Computed values

crystal, symmetry, system, functional, remark, result, lab value
MgGeB2O6, "R-3, No. 148", -, r2SCAN, -, phonon free energy at 50 K 107 meV atom⁻¹; phonon free energy at 100 K 107 meV atom⁻¹; phonon free energy at 200 K 103 meV atom⁻¹; phonon free energy at 298 K 94 meV atom⁻¹; phonon free energy at 600 K 38 meV atom⁻¹; phonon free energy at 1000 K -85 meV atom⁻¹, -
ZrKCsS3, "C2/c, No. 15", small hole polaron, r2SCAN+rVV10, -, E_ST 0.39 eV; energy level above the valence band maximum 1.24 eV; lattice distortion energy 0.85 eV; hopping barrier 0.20 eV, -
Sc2Ba2Si2O, "I4/mmm, No. 139", -, r2SCAN+rVV10, -, R at λ = 450 nm 35 %; R at λ = 550 nm 41 %; R at λ = 633 nm 37 %; R at λ = 650 nm 38 %, -
RbFeBP2O8(OH), P21/c, -, r2SCAN+U, -, B 2p PDOS per atom integrated over occupied states 1.1; band center ε_2p − E_VBM of occupied B states -6.64 eV; P 3p PDOS per atom integrated over occupied states 1.1; band center ε_3p − E_VBM of occupied P states -5.23 eV; O 2p PDOS per atom integrated over occupied states 5.1; band center ε_2p − E_VBM of occupied O states -3.01 eV, -
Pd4VHf2As4, "Pm, No. 6", -, r2SCAN, -, V spin moment magnitude (with SOC) 1.69 Bohr magnetons; total spin mag. moment incl. SO coupling 1.37 μB per formula unit, -
Hf3Sr5F22, "P21212, No. 18", -, r2SCAN, -, volume per atom 13 Å³ per atom, -
a-(SiO2)0.563(Al2O3)0.149(BaO)0.287, -, -, r2SCAN+rVV10, a learned potential made the glass, optical relative permittivity ε_opt 2.61; relative permittivity ε_r (static) 8.10, -
NbY6S12, "R-3, No. 148", -, r2SCAN, -, volume per atom 23 Å³ per atom, -
alumotantite (TaAlO4), -, temperature: 300, Boltzmann equation in the hybrid HSE06, -, "average lattice thermal conductivity at 300 K from the Boltzmann transport equation (HSE06) 11.22 W/m·K; HSE06 lattice thermal conductivity along the least conductive direction at 300 K 7.50 W/m·K; ratio of maximum to minimum directional lattice thermal conductivity at 300 K from the Boltzmann transport equation with HSE06 1.83; mean relative phonon linewidth at 300 K (BTE, HSE06) 1.25 %; ratio of coherences' conductivity κ_C to total lattice thermal conductivity at 300 K (Boltzmann equation, HSE06) 5.78 %", "TaAlO4 (C2/m): thermal conductivity = 3.9 W/(m K) (polycrystal, 94.5% dense, 298 K, laser flash with DSC heat capacity)"
Cu12As4S13 tennantite, -, -, HSE06, -, max. abs. magnetic moment per Cu atom (within atomic spheres) 0.15 Bohr magnetons, -
NpTeCl, "Pmmn, No. 59", -, r2SCAN+rVV10, -, density of states effective mass of holes 3.0 m0; 300 K effective density of valence-band states N_V 1.3e+20 cm⁻³; separation of the two highest valence bands in the VBM spin channel 0.28 eV, -
AgAu8, "I4/mmm, No. 139", +1% uniaxial strain along [110], PBEsol, doubtful, electronic density of states near the Fermi level (within about 0.2 eV) 0.252 states/eV per atom, -
AcCmN2, "R-3m, No. 166", -, r2SCAN, -, EFG tensor eigenvalue V_zz for Ac -21.7 ×10²¹ V/m²; asymmetry parameter η of the Ac EFG tensor 0.00; EFG tensor eigenvalue V_zz for N -0.11 ×10²¹ V/m²; asymmetry parameter η of the N EFG tensor 0.00; absolute value of the nuclear quadrupole coupling constant of nitrogen 0.057 MHz; highest nuclear quadrupole resonance frequency of nitrogen 0.042 MHz, -
In0.0625Ga0.9375N/Al0.125Ga0.875N on GaN(0001), -, -, HSE06 + spin-orbit coupling, -, E_c(Al0.125Ga0.875N) - E_c(In0.0625Ga0.9375N) 0.320 eV; computed bandgap of In0.0625Ga0.9375N 2.96 eV; computed bandgap of Al0.125Ga0.875N 3.47 eV, -
CdHgZn2Te4, P-42m, -, r2SCAN, -, m_h* (harmonic average over directions) 0.162 m0, -
a-O71.43Nb28.57, -, zirconium at the niobium position, HSE06, this method failed its lab check; a learned potential made the glass, standard deviation of the (0/-1) trap level above E_V among sites 0.18 eV, -
C3H11NO7P2Zn, "P-1, No. 2", -, HSE06, -, electronic dielectric constant 2.50; real part of the refractive index 1.58; Δn 0.049; normal-incidence reflectance below the band gap 0.051; electronic polarizability 17.7 Å³ per formula unit, -
GaRh6Co, "C2/m, No. 12", -, r2SCAN, -, computed band-gap energy 0.0 eV, -
Ga2PtRhTi2, "P-6m2, No. 187", -, r2SCAN, -, density of states at the Fermi level 0.62 per eV per atom, -
Ca2MgB2O6, "C2/m, No. 12", -, r2SCAN, -, absolute value of the nuclear quadrupole coupling constant of magnesium 4.22 MHz; highest nuclear quadrupole resonance frequency of magnesium 1.19 MHz; EFG tensor eigenvalue V_zz for B 2.74 ×10²¹ V/m²; asymmetry parameter η of the B EFG tensor 0.09; absolute value of the nuclear quadrupole coupling constant of boron 2.69 MHz; highest nuclear quadrupole resonance frequency of boron 1.34 MHz, -
Ag2F3, "R-3c, No. 167", -, r2SCAN, -, formation energy from the elements -1.2 eV per atom, -
Sn4MnSe5, "I4, No. 79", -, HSE06, -, computed lowest direct bandgap 0.76 eV; computed band-gap energy (incl. SOC) 0.59 eV, -
As2O2Se, "I4/mmm, No. 139", -, PBEsol+D3(BJ), doubtful: it includes the strain energy of another functional's geometry, formation energy from the elements -0.6 eV per atom, -
USc3K4Te8, "R-3m, No. 166", -, r2SCAN+rVV10, -, saturation magnetization 0.066 T, -